{"formula": "monoclinic Ni3MoO6", "sg": "#14", "xc": "PET-OMat, harmonic, on a structure that the potential relaxed and DFT didn't", "ω_upper/ω_lower of the lowest phonon gap (MLIP, 1 if none)": 1.07, "zero-point energy from a machine-learned potential [meV per atom]": 64.6, "MLIP vibrational entropy S_vib at 298 K [J/(mol K)]": 190}
{"formula": "triclinic GaNbSbO5", "sg": "#2", "xc": "PET-MAD, harmonic, on a structure that the potential relaxed and DFT didn't", "ω_upper/ω_lower of the lowest phonon gap (MLIP, 1 if none)": 1, "zero-point energy from a machine-learned potential [meV per atom]": 64.6, "MLIP vibrational entropy S_vib at 298 K [J/(mol K)]": 165.6}
{"formula": "tetragonal Y5Mg4Ru4", "sg": "#87", "case": "element: Ru", "xc": "a learned potential, harmonic, on a structure that the potential relaxed and DFT didn't", "ω_upper/ω_lower of the lowest phonon gap (MLIP, 1 if none)": 1.05, "zero-point energy from a machine-learned potential [meV per atom]": 28.6, "MLIP vibrational entropy S_vib at 298 K [J/(mol K)]": 465, "average vibrational frequency of Ru from a machine-learning potential [cm^-1]": 107, "1D u_rms (Ru, 298 K, ML potential) [angstrom]": 0.099}
{"formula": "monoclinic Zn2Au2O3", "sg": "#14", "xc": "PET-MAD, harmonic, on a structure that the potential relaxed and DFT didn't", "ω_upper/ω_lower of the lowest phonon gap (MLIP, 1 if none)": 1.1, "zero-point energy from a machine-learned potential [meV per atom]": 50.8, "MLIP vibrational entropy S_vib at 298 K [J/(mol K)]": 205.1}
{"formula": "monoclinic LaYGa2O6", "sg": "#15", "xc": "PET-MAD, harmonic, on a structure that the potential relaxed and DFT didn't", "ω_upper/ω_lower of the lowest phonon gap (MLIP, 1 if none)": 1.03, "zero-point energy from a machine-learned potential [meV per atom]": 61.6, "MLIP vibrational entropy S_vib at 298 K [J/(mol K)]": 215}
{"formula": "monoclinic GaV3O9", "sg": "#12", "xc": "a learned potential, harmonic, on a structure that the potential relaxed and DFT didn't", "ω_upper/ω_lower of the lowest phonon gap (MLIP, 1 if none)": 1.05, "zero-point energy from a machine-learned potential [meV per atom]": 77.1, "MLIP vibrational entropy S_vib at 298 K [J/(mol K)]": 229}
{"formula": "calcium ferrite-type magnesium aluminum oxide (MgAl2O4)", "case": "element: Mg", "observed": "MgAl2O4 (Fd-3m): standard entropy = 80.92 J/(mol K) (298.15 K, low-temperature calorimetry)", "xc": "a learned potential, harmonic, on a structure that the potential relaxed and DFT didn't", "ω_upper/ω_lower of the lowest phonon gap (MLIP, 1 if none)": 1, "zero-point energy from a machine-learned potential [meV per atom]": 87.2, "MLIP vibrational entropy S_vib at 298 K [J/(mol K)]": 82.6, "average vibrational frequency of Mg from a machine-learning potential [cm^-1]": 286, "1D u_rms (Mg, 298 K, ML potential) [angstrom]": 0.077}
{"formula": "Y6BeBr12", "sg": "R-3", "xc": "a learned potential, harmonic, on a structure that the potential relaxed and DFT didn't", "ω_upper/ω_lower of the lowest phonon gap (MLIP, 1 if none)": 1.13, "zero-point energy from a machine-learned potential [meV per atom]": 25.2, "MLIP vibrational entropy S_vib at 298 K [J/(mol K)]": 796}
{"formula": "orthorhombic Pa2CrSi2", "sg": "#71", "xc": "PET-OMat, harmonic, on a structure that the potential relaxed and DFT didn't", "ω_upper/ω_lower of the lowest phonon gap (MLIP, 1 if none)": 1.26, "zero-point energy from a machine-learned potential [meV per atom]": 38.1, "MLIP vibrational entropy S_vib at 298 K [J/(mol K)]": 154.0}
{"formula": "rhombohedral Ba3Pt7B2", "sg": "#166", "xc": "a learned potential, harmonic, on a structure that the potential relaxed and DFT didn't", "ω_upper/ω_lower of the lowest phonon gap (MLIP, 1 if none)": 2.22, "zero-point energy from a machine-learned potential [meV per atom]": 31.2, "MLIP vibrational entropy S_vib at 298 K [J/(mol K)]": 446}
{"formula": "Ag15CuNbP15N32", "sg": "I-4", "case": "element: Cu", "xc": "a learned potential, harmonic, on a structure that the potential relaxed and DFT didn't", "ω_upper/ω_lower of the lowest phonon gap (MLIP, 1 if none)": 1.13, "zero-point energy from a machine-learned potential [meV per atom]": 88.5, "MLIP vibrational entropy S_vib at 298 K [J/(mol K)]": 1165, "average vibrational frequency of Cu from a machine-learning potential [cm^-1]": 113, "1D u_rms (Cu, 298 K, ML potential) [angstrom]": 0.103}
{"formula": "BaV2O2F8", "sg": "P-1", "xc": "a learned potential, harmonic, on a structure that the potential relaxed and DFT didn't", "ω_upper/ω_lower of the lowest phonon gap (MLIP, 1 if none)": 1.14, "zero-point energy from a machine-learned potential [meV per atom]": 58.7, "MLIP vibrational entropy S_vib at 298 K [J/(mol K)]": 358}
{"formula": "Ag3ZnIn", "sg": "P213", "xc": "a learned potential, harmonic, on a structure that the potential relaxed and DFT didn't", "ω_upper/ω_lower of the lowest phonon gap (MLIP, 1 if none)": 1, "zero-point energy from a machine-learned potential [meV per atom]": 20.0, "MLIP vibrational entropy S_vib at 298 K [J/(mol K)]": 221.0}
{"formula": "monoclinic silicon dioxide (SiO2)", "sg": "#15", "observed": "SiO2 (quartz, P3121): standard entropy = 42.1 J/(mol K) (298 K)", "xc": "a learned potential, harmonic, on a structure that the potential relaxed and DFT didn't", "ω_upper/ω_lower of the lowest phonon gap (MLIP, 1 if none)": 1.2, "zero-point energy from a machine-learned potential [meV per atom]": 107.0, "MLIP vibrational entropy S_vib at 298 K [J/(mol K)]": 38.7}
{"formula": "rhombohedral Co4Si3", "sg": "#148", "xc": "PET-OMat, harmonic, on a structure that the potential relaxed and DFT didn't", "ω_upper/ω_lower of the lowest phonon gap (MLIP, 1 if none)": 1.05, "zero-point energy from a machine-learned potential [meV per atom]": 47.6, "MLIP vibrational entropy S_vib at 298 K [J/(mol K)]": 164.5}
{"formula": "In2TaO5", "sg": "P-1", "xc": "PET-MAD, harmonic, on a structure that the potential relaxed and DFT didn't", "ω_upper/ω_lower of the lowest phonon gap (MLIP, 1 if none)": 1, "zero-point energy from a machine-learned potential [meV per atom]": 62.8, "MLIP vibrational entropy S_vib at 298 K [J/(mol K)]": 172.0}